Simulation summary

- Sc$_2$CCl [P6$_3$/mmc]: phonons alone in PBEsol, at 300 K mean free path of electrons at 300 K 6.1 nm
- VBr3 [C2/c]: r2SCAN+U+rVV10 volume 28 Å³ per atom
- AsOBr [P2$_1$]: the Wannier-Mott model (on r2SCAN's masses and permittivity) binding energy of the exciton by the Wannier-Mott model 0.220 eV, radius of the exciton by the Wannier-Mott model 8.1 Å
- CaMgTi2O6 [R3]: PBE0 magnetic moment 0.0 μB per atom
- ZrTaGe₂ [R3̄m]: PBEsol formation energy -0.4 eV per atom
- TiBi2 [Fddd]: r2SCAN volume 24 Å³ per atom
- Ho₂NiPt₇ [Pm]: r2SCAN mass that the first step takes up as O2 0.5 %
- 2H-stannic sulfide: r2SCAN+D3(BJ) electron effective mass 0.43 electron masses
- GdFe₂Ge₂ [I4/mmm]: r2SCAN+rVV10 volume 17 Å³ per atom
- quartz (silicon(IV) oxide) [P3$_2$21]: PBEsol (remark: doubtful) hole mass (harmonic mean over directions) 3.265 m_e, Poisson's ratio (Hill average) 0.062; vs lab value: Poisson's ratio 0.08 (quartz, isotropic mean value for mineral)
- LiRaBr3 [R-3c]: r2SCAN+rVV10 (remark: without LO-TO splitting) highest zone-center phonon 294 cm⁻¹
- lithium bismuthate [R-3c], at 5 GPa: PBEsol (remark: doubtful) hole mass (harmonic mean over directions) 2.434 m_e
- TaRu2Zn [Fm-3m]: r2SCAN volume 14 Å³ per atom
- CaOsSi3 [I4mm]: r2SCAN density 6.01 g/cm³, cohesive energy 5.25 eV/atom, states at Fermi level 0.341 per eV per atom
- bct indium metal, at 1 GPa: r2SCAN phonon-limited resistivity at 300 K 9 μΩ cm; vs lab value: In (I4/mmm) at ambient pressure: resistivity 8.37 μΩ cm (293 K, handbook value)
- Hg$_2$SSe [P-4m2]: PBEsol lowest optical phonon at the zone centre (negative if imaginary) 19.04 cm⁻¹
- NiCo2MnO6 [R3]: r2SCAN+U volume 9 Å³ per atom
- HfCs$_2$S$_3$ [Cmcm]: r2SCAN+rVV10 lowest optical vibration at Γ 38 cm⁻¹, highest vibration at Γ, with the longitudinal shift 409 cm⁻¹
- K2MgSiSe4 [I-42m]: r2SCAN+rVV10 density 3.57 g/cm³, energy above competing phases -5 meV/atom, cohesive energy 3.63 eV/atom
- NbTlSeBr$_4$ [C2]: r2SCAN density 5.05 g/cm³, energy above competing phases 28 meV/atom, cohesive energy 3.32 eV/atom
- SnHf$_2$CaO$_6$ [R-3]: PBE magnetic moment 0.0 μB per atom
- AlB2-type yttrium diboride: r2SCAN resistivity times mean free path, ρλ (in the basal plane) 11.11 10⁻¹⁶ Ω m², resistivity times mean free path, ρλ (along c) 14.93 10⁻¹⁶ Ω m²
- TiNaF$_5$ [Immm]: PBEsol magnetic moment 0.0 μB per atom
- hcp elemental magnesium [P6$_3$/mmc]: PBEsol elastic Debye temperature 392.7 K; vs lab value: Debye temperature 320 K (calorimetric, from Cv measurements)